Simulation summary

RPBE gives the (10-10) surface of Hf3SiN2 in P63/mmc (remark: on (10−10), next to Hf and Si) a RPBE energy of N2 fragments coadsorbed on neighboring sites of -3.05 eV.
r²SCAN+rVV10 with HSE06 band edges predicts that a film of Pt(001) on rutile-type GeO2(110) has an E_c − E_F at the interface of 1.02 eV.
DFT (r2SCAN) predicts that HfSe in I41md has a K/μ of 1.68, a v_l of 4.73 km/s, a transverse wave speed c_T of 2.72 km/s, a mean acoustic wave velocity of 3.02 km/s, a Debye temperature θ_D of 335 K and a κ_ph,min of 0.79 W/m-K.
DFT (r2SCAN) gives PdAgAl2 in P4/mmm an average Bader volume per Pd atom of 22.5 Å^3, an average Bader volume per Ag atom of 21.2 Å^3 and an average Bader volume per Al atom of 8.2 Å^3.
DFT (r2SCAN) gives the Zr4GeP (1 0 0) surface in P4/mcc (a half-occupied layer of P termination above Zr) a displacement of surface phosphorus atoms away from the middle of the slab of -0.25 angstrom.
Boltzmann equation in PET-MAD, on a structure that the potential relaxed and DFT didn't gives LaLuSc2O6 in Pmn21 (temperature: 300) a lattice thermal conductivity along the most conductive direction at 300 K from the Boltzmann transport equation with a machine-learned potential of 4.83 W/m-K, a lattice thermal conductivity along the least conductive direction at 300 K (BTE, machine-learned potential) of 3.15 W/m-K, a ratio of maximum to minimum directional lattice thermal conductivity at 300 K from the Boltzmann transport equation with a machine learning interatomic potential of 1.53 and an average isotopically pure lattice thermal conductivity at 300 K (BTE, machine-learning potential) of 3.90 W/m-K.
r²SCAN+rVV10 predicts that amorphous Al74Si26 oxide (remark: a learned potential made the glass; this method failed its lab check; its conductivities tend to be low) has an AF thermal conductivity at 100 K of 0.488 W/m-K, an AF thermal conductivity at 150 K of 0.752 W/m-K, an AF thermal conductivity at 200 K of 0.954 W/m-K, an AF thermal conductivity at 250 K of 1.10 W/m-K, an AF thermal conductivity at 400 K of 1.36 W/m-K and an AF thermal conductivity at 500 K of 1.44 W/m-K.
DFT (r2SCAN) gives Co2Ni5Pd2 in C2/m a net magnetization of 0.92 T and a spin polarization of the density of states at the Fermi level of -70 %.
hybrid DFT (HSE06) gives Cs2CdU3O12 in R-3m a calculated bandgap of 0.00 eV.
vdW-DF3-opt1 predicts that AgAlO2 in Pna21 (biaxially strained by -1.2% in the (001) plane) has a calculated minimum vertical band gap of 1.022 eV.
DFT (r2SCAN) predicts that SrYNi2As2 in P-3m1 has a reflectivity at 450 nm of 28 %, a reflectivity at 550 nm of 46 %, a reflectivity at 633 nm of 42 % and a reflectivity at 650 nm of 40 %.
DFT (r2SCAN) gives InCr3Re2Se8 in R-3m a rigidity modulus of 29 GPa and a Young's modulus (Y) of 77 GPa.
r²SCAN+rVV10 predicts that BiNbSe4 in P3 has a volume per atom of 26.0 Å³ per atom.
r²SCAN+rVV10 gives Rb2TeSe2 in Cmc21 a gravimetric heat capacity at constant volume (298 K) of 0.268 kJ/(kg K).
DFT-LDA predicts that GaP in P42/mnm has a volume per atom of 21.2 Å³ per atom. Experimentally, GaP (F-43m) has a volume of 20.24 Å³/atom (diffraction).
DFT (r2SCAN) predicts that La8CoRhPd2 in P2/m has a magnetization M of 0.00 Bohr magnetons per atom.
DFT (r2SCAN) predicts that Sr4Ag3AuBi4 in Cm has a formation enthalpy of -0.75 eV per atom.
DFT (r2SCAN) gives Sc3Mg2Cu2 in Cmmm a real part of the dielectric constant at a wavelength of 633 nm of -6.2 and an optical dielectric constant (imaginary part, 633 nm) of 14.
HSE06 + SOC gives RbCu2TaTe4 in Ama2 an intrinsic conductivity per unit relaxation time (σ/τ) at T = 900 K of 0.00024 ×10¹⁸ per Ω m s.
r²SCAN+U+rVV10 predicts that VN2F4 in P2/m has a N_v at 300 K of 1.6e+21 cm^-3, an energy offset ΔE to the next same-spin valence band of 1.30 eV and an energy separation between the spin-up and spin-down valence-band maxima of 1.30 eV.
r²SCAN+rVV10 gives amorphous Si28Sr26Al23Zr23 oxide (remark: a learned potential made the glass; this method failed its lab check; its conductivities tend to be low) an AF thermal conductivity at 600 K of 0.815 W/m-K.
r²SCAN+rVV10 gives C2H6N2S in P-1 an incompressibility of 12 GPa.
PET-OMat-S (machine-learned potential) predicts that RuPt2Zn in I-4m2 has a lowest optical phonon frequency at Γ (imaginary shown as negative) of 124.6 1/cm.
HISS predicts that the TlAt (0 0 1) surface in Fm-3m (thickness t = 3.5 Å) has a calculated bandgap of 3.02 eV.
DFT (r2SCAN) gives Y2IrSn in P21/m a partial DOS of Y 4d states at E_F per eV and Y atom of 0.32, a partial DOS of Ir 5d states at E_F per eV and Ir atom of 0.28, a partial DOS of Sn 5s states at E_F per eV and Sn atom of 0.029 and a partial DOS of Sn 5p states at E_F per eV and Sn atom of 0.48.
r²SCAN+U gives La2NiIrO6 in P-1 a ΔE_hull of 11 meV/atom, a crystallographic density D_x of 8.41 g/cm³ and an E_form (SOC) of -2.491 eV per atom.
HSE06 + SOC gives holes in AgCuIn2Te2Se2 in C2 a Seebeck coefficient at 900 K and a carrier concentration of 1e+18 cm⁻³ of 293 uV/K, a Seebeck coefficient at 900 K and a carrier concentration of 1e+19 cm⁻³ of 424 uV/K, a Seebeck coefficient at 900 K and a carrier concentration of 1e+20 cm⁻³ of 247 uV/K and a Seebeck coefficient at 900 K and a carrier concentration of 1e+21 cm⁻³ of 112 uV/K.
r²SCAN+U gives Ac2ScCrO6 in P21/c an average Bader charge of Sc of 2.05 e, an average Bader charge of Cr of 1.86 e, an average Bader charge of Ac of 2.26 e and an average Bader charge of O of -1.40 e.
DFT (r2SCAN) gives Ti2TaTl in Fm-3m an incompressibility of 121 GPa.
r²SCAN+U gives Ca3Ge3Mo2O12 in Ia-3d a 1D u_rms(Ca) at 0 K of 0.047 angstrom, a 1D u_rms(Ge) at 0 K of 0.034 angstrom, a 1D u_rms(Mo) at 0 K of 0.032 angstrom and a 1D u_rms(O) at 0 K of 0.055 angstrom.
PBEsol+DMFT at 600 K with a fixed double counting, paramagnetic gives CoMo6Se8 in R-3 (double counting: fixed, bands: pbesol, kelvin: 600) an E_g (DMFT, paramagnetic) of 0.0 eV, a largest long-lived local moment of the paramagnet along a single axis from dynamical mean-field theory of 1.89 Bohr magnetons and a largest DMFT instantaneous on-site magnetic moment (z component) of 1.96 Bohr magnetons.
DFT (r2SCAN) gives ZrAuGa in P63/mmc an incompressibility of 136 GPa.